DFT results

At the PET-OMAD-S (machine-learned potential) level, Al<sub>3</sub>GaP<sub>2</sub>N<sub>2</sub> (space group No. 139) shows a volume of 12.7 Å³ per atom.

At the PBEsol level, Sc2Cu6Ge (space group C2/m) (at 3 GPa) shows a volume of 13.8 Å³ per atom.

According to r2SCAN, chalcopyrite GaAlAs2 (space group I-42d) has a rms displacement along one axis at 298 K (Ga) of 0.091 Å, a rms displacement along one axis at 298 K (Al) of 0.090 Å and a rms displacement along one axis at 298 K (As) of 0.084 Å.

According to r²SCAN with HSE06 band edges, F<sub>S</sub> in Cu<sub>2</sub>HgSiSe<sub>3</sub>S (space group No. 8) has a transition level above valence band (+1/0) of 1.07 eV and a transition level below conduction band (+1/0) of 0.01 eV.

According to HISS, Cu<sub>2</sub>ZnSiSe<sub>4</sub> (space group No. 31) has a computed band gap by HISS of 2.15 eV and a computed excess of the least direct gap over the band gap by HISS of 0.00 eV. In the lab, it shows a band gap of 2.35 eV (roughly, a direct gap, at room temperature, by electrolyte electroreflectance, on a single crystal).

At the r2SCAN level, Bi2CeLi3 (space group P-3m1) (T/K = 600) shows a frequency below which heat is carried (50%) of 39 cm-1 and a frequency below which heat is carried (90%) of 69 cm-1.

At the r2SCAN level, a (111)-oriented surface of Fe-Ni-Pt-Cu compound FeNiPtCu (space group No. 47) shows a surface energy of 1.81 J/m².

At the r2SCAN level, Ca2Nd2NiMnO8 (space group Cmme) (remark: 4f moments left out; the magnetic order is undecided) shows a largest atomic moment of 2.82 μB, a magnetisation of 0.12 T, a size of the spin polarisation at Fermi level of 14 % and a lead of parallel spins over the best other order of 0.0 meV per magnetic atom.